Simulation summary

GGA-PBE run on Ir2CeGe2 (space group #129) finished: average volume per atom = 18.4 A^3/atom [lab value: volume = 18.14 Å³/atom (diffraction)]
AM05 run on zirconium monosulfide (space group #129) finished: average volume per atom = 17.3 A^3/atom [lab value: volume = 19.88 Å³/atom (diffraction)]
r²SCAN+rVV10 run on BiIn3Li (space group #99) finished: average volume per atom = 24.8 A^3/atom
DFT-LDA run on lanthanum hexaboride (space group #221) finished: average volume per atom = 9.9 A^3/atom [lab value: volume = 10.26 Å³/atom (diffraction)]
MS2 run on Heusler LuNi2Sn (space group Fm-3m) finished: average volume per atom = 15.6 A^3/atom [lab value: volume = 15.97 Å³/atom (diffraction)]
r²SCAN run on LiNbCo2 (space group Fm-3m) finished: average volume per atom = 12.7 A^3/atom
r²SCAN+D3(BJ) run on zinc-blende HgSe (space group F-43m), at 8 GPa finished: average volume per atom = 26.1 A^3/atom [lab value: HgSe (F-43m) at ambient pressure: volume = 27.98 Å³/atom (diffraction)]
SevenNet-l3i5 (machine-learned potential) run on BeSO4 (space group I-4), +1% biaxial strain in the (001) plane finished: average volume per atom = 12.6 A^3/atom [lab value: unstrained BeSO4 (I-4): volume = 11.59 Å³/atom (diffraction)]
r²SCAN run on Zr3P (space group #82) finished: average volume per atom = 19.8 A^3/atom
GGA-PBE run on CuLaAsH (space group #156) finished: average volume per atom = 16.7 A^3/atom
r²SCAN run on Cs2Ra2SnTe (space group P21/m) finished: average volume per atom = 51.4 A^3/atom
r²SCAN+rVV10 run on NaRbO (space group #194) finished: average volume per atom = 18.5 A^3/atom
GGA-PBEsol run on In2Na2Se3S (space group #8) finished: average volume per atom = 23.0 A^3/atom
r²SCAN run on GaMg2Li (space group #225) finished: average volume per atom = 18.0 A^3/atom [lab value: volume = 17.72 Å³/atom (diffraction)]
PBEsol+D3(BJ) run on B2AsSb (space group #115), P = 12 GPa finished: average volume per atom = 14.1 A^3/atom
GGA-PBE run on Mn3GeC (space group #166) finished: average volume per atom = 11.2 A^3/atom [lab value: Mn3GeC (I4/mcm): volume = 11.68 Å³/atom (diffraction)]
DFT-LDA run on RbLaO2 (space group R-3m) finished: average volume per atom = 18.7 A^3/atom [lab value: volume = 19.82 Å³/atom (diffraction)]
r²SCAN run on TaW2 (space group I4/mmm) finished: average volume per atom = 16.5 A^3/atom
r²SCAN run on diiron arsenide (space group #57) finished: average volume per atom = 13.3 A^3/atom [lab value: Fe2As (P4/nmm): volume = 13.10 Å³/atom (diffraction)]
r²SCAN+rVV10 run on aluminium oxybromide (space group #59) finished: average volume per atom = 16.4 A^3/atom
r²SCAN run on Ir4RbP3 (space group #123) finished: average volume per atom = 18.4 A^3/atom
r²SCAN run on InPS4 (space group I-4) finished: average volume per atom = 25.0 A^3/atom [lab value: volume = 23.87 Å³/atom (diffraction)]
r²SCAN run on NiMg2Nd (space group #63) finished: average volume per atom = 22.5 A^3/atom
GGA-PBE run on Rb2MnGaO4 (space group I-4) finished: average volume per atom = 16.6 A^3/atom
r²SCAN+rVV10 run on Na7S2Cl3 (space group #156) finished: average volume per atom = 25.0 A^3/atom
GGA-PBE run on cerium tetraboride (space group #127) finished: average volume per atom = 10.5 A^3/atom [lab value: volume = 10.64 Å³/atom (diffraction)]
Tersoff (force field) run on germanium, P = 1 GPa finished: average volume per atom = 22.3 A^3/atom [lab value: Ge (Fd-3m) at ambient pressure: volume = 22.64 Å³/atom (298 K, diffraction)]
GFN1-xTB (tight binding) run on zinc-blende BP (space group F-43m), -3% biaxial strain in the (001) plane finished: average volume per atom = 11.5 A^3/atom [lab value: unstrained BP (F-43m): volume = 11.68 Å³/atom (diffraction)]
r²SCAN+rVV10 run on TiHg2CaCl6 (space group #225) finished: average volume per atom = 26.1 A^3/atom
PET-OMat-S (machine-learned potential) run on B2 RuTi (space group #221), P = 3 GPa finished: average volume per atom = 14.4 A^3/atom [lab value: RuTi (Pm-3m) at ambient pressure: volume = 14.42 Å³/atom (diffraction)]
r²SCAN run on erbium disilicate (space group #12) finished: average volume per atom = 12.7 A^3/atom [lab value: Er2Si2O7 (P21/c): volume = 12.69 Å³/atom (diffraction)]
GGA-PBEsol run on half-Heusler MgLiP finished: average volume per atom = 17.7 A^3/atom